{"compound": "Pd5AgP", "space_group": "P4/mmm", "method": "r²SCAN", "zero-point volume expansion [% of volume]": 0.44, "mean atomic volume Vat (T = 300 K) [A^3/atom]": 15.47, "crystal density (300 K) [g/cc]": 10.29, "B_static [GPa]": 165, "B(0 K) [GPa]": 161, "B(300 K) [GPa]": 154}
{"compound": "pyrite IrO2", "expt.": "IrO2 (P42/mnm): volume 10.68 Å³/atom (diffraction); IrO2 (tetragonal, P42/mnm): density 11.72 g/cm³", "method": "r²SCAN", "zero-point volume expansion [% of volume]": 0.63, "mean atomic volume Vat (T = 300 K) [A^3/atom]": 9.79, "crystal density (300 K) [g/cc]": 12.68, "B_static [GPa]": 321, "B(0 K) [GPa]": 313, "B(300 K) [GPa]": 311}